{"compound": "Rb2Na2ZnP2", "space_group": "R-3m", "system": "gap: HSE06, wavelength: 589, thickness: 500", "method": "r2SCAN with independent particles and HSE06's gap, at 589 nm", "589 nm refractive index": 2.67, "Δn at 589 nm": 0.599}
{"compound": "actinium aluminum oxide AcAlO₃", "space_group": "Pm-3m", "method": "r2SCAN with independent particles and HSE06's gap, at 589 nm", "589 nm refractive index": 2.00}
{"compound": "ThGeO4", "space_group": "I41/amd", "method": "r2SCAN with independent particles and HSE06's gap, at 589 nm", "589 nm refractive index": 1.89, "lab value": "refractive index = 1.954 (at 589 nm, along c, polarizing microscope)"}